Q: What cell volume has been measured for K4Ti2H2O5F8 (C2/c, Z = 4, diffraction)?
A: 1210 Å³.

Task: give the experimental result for Tl2CoF4 (K2NiF4 type, I4/mmm, Z = 2).
Answer: cell volume 237.8 Å³

Q: What cell volume has been measured for TlCuHSO5 (P21/m, Z = 2, diffraction)?
A: 233.2 Å³.

Q: What cell volume has been measured for CeSiNO2 (P63/mcm, Z = 6, diffraction)?
A: 431.3 Å³.

Task: give the experimental result for VBe2 (C14, P63/mmc, 12 atoms per cell).
Answer: cell volume 119.7 Å³

Task: give the experimental result for Mn2CoSb (F-43m, 16 atoms per cell, polycrystal, powder XRD).
Answer: cell volume 205.8 Å³

Q: What cell volume has been measured for C8H4O4Sn (C2, Z = 4, 293 K, diffraction)?
A: 788.1 Å³.

Q: What cell volume has been measured for Ir (fcc, Fm-3m, 4 atoms per cell)?
A: 56.23 Å³.

Task: give the experimental result for CdF2 (Fm-3m, 12 atoms per cell, powder X-ray diffraction).
Answer: cell volume 156.7 Å³

Q: What cell volume has been measured for In2Ni3Se2 (R-3m, hexagonal axes, Z = 3, powder XRD)?
A: 361.6 Å³.

Q: What cell volume has been measured for UAlRh (P-62m, 9 atoms per cell, diffraction)?
A: 169.1 Å³.

Q: What cell volume has been measured for C6H4N3Cl (Fdd2, Z = 16, 293 K, diffraction)?
A: 2675 Å³.

Task: give the experimental result for Ca2CuFeO3Se (P4/nmm, Z = 2, powder XRD).
Answer: cell volume 228.1 Å³

Q: What cell volume has been measured for RhThSb (MgAgAs type, F-43m, Z = 4)?
A: 295.8 Å³.

Q: What cell volume has been measured for ZnIn2Se4 (alloy, I-42m, 14 atoms per cell, X-ray diffraction)?
A: 372.3 Å³.

Task: give the experimental result for Ca7MgSi4O16 (Pnnm, 112 atoms per cell, 296 K, diffraction).
Answer: cell volume 1344 Å³